{"formula": "Mn₂Co₅Pt", "sg": "P4mm", "xc": "GGA-PBEsol", "net magnetization [μB/atom]": 1.89}
{"formula": "AgKH₂", "sg": "R3m", "xc": "LDA", "orientationally averaged effective hole mass (harmonic average) [m₀]": 0.695}
{"formula": "CaY₃Al₈", "sg": "R3m", "case": "-1% (0001) biaxial strain", "xc": "MACE-MPA-0 (machine-learned potential)", "volume per atom [Å^3/atom]": 20.2}
{"formula": "KSi2N3", "sg": "Cmc21", "case": "at 600 K", "xc": "r²SCAN", "phonon thermal conductivity in the a direction inside one 100 nm grain [W/(m·K)]": 12, "b-axis κph within one 100 nm crystallite [W/(m·K)]": 11, "c-axis lattice thermal conductivity of a single 100 nm grain [W/(m·K)]": 13}
{"formula": "Sr₂ZnSb₂", "sg": "Cmc2₁", "xc": "HSE", "calculated Eg [eV]": 0.95}
{"formula": "BaMgTe₂", "sg": "Pnma", "case": "Li substituting for Mg (Li_Mg), at the chemical potential limit most favorable to the defect", "xc": "r2SCAN+rVV10 with HSE06 band edges", "remark": "further charges may be stable", "charge-state 0 formation energy (EF at the VB maximum) [eV]": 0.23, "charge-state -1 formation energy (EF at the VB maximum) [eV]": 0.65}
{"formula": "Si₂ON₂", "sg": "Cmc2₁", "case": "In substituting for Si (In_Si)", "xc": "HSE", "remark": "further charges may be stable", "(1+/0) thermodynamic transition level above the valence band edge [eV]": 0.07, "(1+/0) thermodynamic transition level below the conduction band edge [eV]": 6.52, "(0/1-) thermodynamic transition level above the valence band edge [eV]": 0.82, "(0/1-) thermodynamic transition level below the conduction band edge [eV]": 5.77}
{"formula": "interface of BiScO₃ with YLuO₃, (001) orientation, at the in-plane lattice constant of KTaO₃", "xc": "a dielectric-dependent hybrid+SOC", "Ev(BiScO₃) - Ev(YLuO₃) [eV]": 0.396, "calculated band gap of BiScO₃ [eV]": 3.525, "calculated band gap of YLuO₃ [eV]": 6.344}
{"formula": "Sn₃SeS₅", "sg": "P3m1", "case": "+1.5% (0001) biaxial strain", "xc": "evGW0@r2SCAN", "calculated Eg [eV]": 1.98}
{"formula": "double perovskite Sr₂SmSbO₆", "case": "Pm substituting for Sm (Pm_Sm), at the chemical potential limit most favorable to the defect", "xc": "r2SCAN with HSE06 band edges", "remark": "further charges may be stable", "charge-state 0 formation energy (EF at the VB maximum) [eV]": -0.10}
{"formula": "TiVIr₆", "sg": "P4/mmm", "xc": "r²SCAN", "Fermi-level density of states [per eV per atom]": 0.46}
{"formula": "amorphous Ta₀.₅₂Al₀.₂₅La₀.₂₃Ox", "xc": "r2SCAN+rVV10", "remark": "a learned potential made the glass", "ρ [g cm⁻³]": 6.597, "Young's modulus [GPa]": 91.810, "avg. CN of cations": 5.765, "mean bond distance [Å]": 2.105, "ΔEf [eV/atom]": -3.265}
{"formula": "MgLaYAl", "sg": "F-43m", "xc": "rev-vdW-DF2", "volume per atom [Å^3/atom]": 27.2}
{"formula": "GeSi7O16", "sg": "P3121", "case": "neutral Ge vacancy, Ge-rich", "xc": "r²SCAN", "change in total magnetization [μ_B]": 0.0}
{"formula": "BaCaCO₃F₂", "sg": "P6₃/mmc", "xc": "GGA-PBEsol", "B0 [GPa]": 62}
{"formula": "SeS₂", "sg": "P1", "xc": "r2SCAN+SOC", "σ/τ at zero doping and T = 900 K [×10¹⁸ per Ω m s]": 0.00019}
{"formula": "YbPd₂Ge₂ (101)", "sg": "I4/mmm", "case": "terminated by a half layer of Yb over Pd", "xc": "r²SCAN", "outward relaxation of surface Yb atoms relative to the slab center [Å]": -0.41}
{"formula": "monoclinic HfO₂", "sg": "P2₁/c", "case": "-2% (010) biaxial strain", "xc": "r²SCAN", "volume per atom [Å^3/atom]": 11.1, "experiment": "unstrained HfO2 (P21/c): volume = 11.53 Å³/atom (diffraction)"}
{"formula": "PbSnSSe", "sg": "P2/m", "case": "-1.6% (010) biaxial strain", "xc": "r²SCAN", "lowest optical-branch frequency at the BZ center (negative for an imaginary mode) [cm⁻¹]": -85.65}
{"formula": "Ag₂InGaSe₂Te₂", "sg": "C2", "case": "ε_biax = +3% in the (001) plane, all other strains zero", "xc": "GGA-PBEsol", "remark": "doubtful: the gap is so narrow that the bands may be crossed or inverted", "calculated Eg [eV]": 0.05}
{"formula": "CuInAl₄O₈", "sg": "F4̄3m", "xc": "HSE", "calculated Eg [eV]": 1.63}
{"formula": "V₅Zn", "sg": "C2/m", "xc": "r²SCAN", "reflectivity at 450 nm [%]": 55, "reflectivity at 550 nm [%]": 55, "reflectivity at 633 nm [%]": 59, "reflectivity at 650 nm [%]": 60}
{"formula": "Pd₆ZnSb₂", "sg": "P6̄2m", "xc": "r²SCAN", "Fermi-level density of states [per eV per atom]": 0.30}
{"formula": "MgAg2Zn", "sg": "Imm2", "xc": "r²SCAN", "Ag-4d N(EF) per eV per Ag atom": 0.024, "Zn-3d N(EF) per eV per Zn atom": 0.004}